DFT results

LAK predicts that NiAs-type palladium monoantimonide has a cell volume per atom of 22.3 Å^3/atom. As measured, it has a volume of 20.10 Å³/atom (diffraction).